{"formula": "alpha-PbO2-type germanium dioxide", "xc": "HSE06", "calculated least direct gap [eV]": 4.07, "experiment": "GeO2 (rutile, P42/mnm): band gap = 4.68 eV (10 K, optical absorption)"}
{"formula": "NaBiMoReO8", "sg": "I-4", "xc": "HSE06", "calculated least direct gap [eV]": 1.72}
{"formula": "SmNaP2S6", "sg": "P21/c, No. 14", "xc": "r2SCAN+D4", "remark": "4f levels left out", "calculated least direct gap [eV]": 3.23}
{"formula": "C10H7ClN2", "sg": "P21/c, No. 14", "xc": "r2SCAN+rVV10", "calculated least direct gap [eV]": 3.37}
{"formula": "sodium lithium tin oxide (Na3LiSn2O6)", "sg": "C2/m, No. 12", "xc": "HSE06", "calculated least direct gap [eV]": 4.67, "calculated band gap with spin-orbit coupling [eV]": 4.49, "calculated least direct gap with spin-orbit coupling [eV]": 4.67}
{"formula": "lithium barium ruthenium oxide (Li2Ba2RuO6)", "sg": "C2/m, No. 12", "xc": "HSE06", "calculated least direct gap [eV]": 1.13}
{"formula": "C3H16Cd2N2O14S3", "sg": "P-1, No. 2", "xc": "HSE06", "calculated least direct gap [eV]": 6.27, "calculated band gap with spin-orbit coupling [eV]": 6.23}
{"formula": "KAlB4H16", "sg": "Fddd, No. 70", "xc": "HSE06", "calculated least direct gap [eV]": 8.00, "calculated band gap with spin-orbit coupling [eV]": 7.96}
{"formula": "Cu3SbTe3", "sg": "R-3, No. 148", "xc": "HSE06", "calculated least direct gap [eV]": 1.15}
{"formula": "chromium potassium sulfate (KCr(SO4)2)", "sg": "P-3, No. 147", "xc": "HSE06", "calculated least direct gap [eV]": 5.06}
{"formula": "yttrium borate (YBO3)", "sg": "Cmcm, No. 63", "xc": "r2SCAN", "calculated least direct gap [eV]": 5.91}
{"formula": "C4H10N2O10Zn", "sg": "C2/c", "xc": "HSE06", "calculated least direct gap [eV]": 5.48, "calculated band gap with spin-orbit coupling [eV]": 5.46}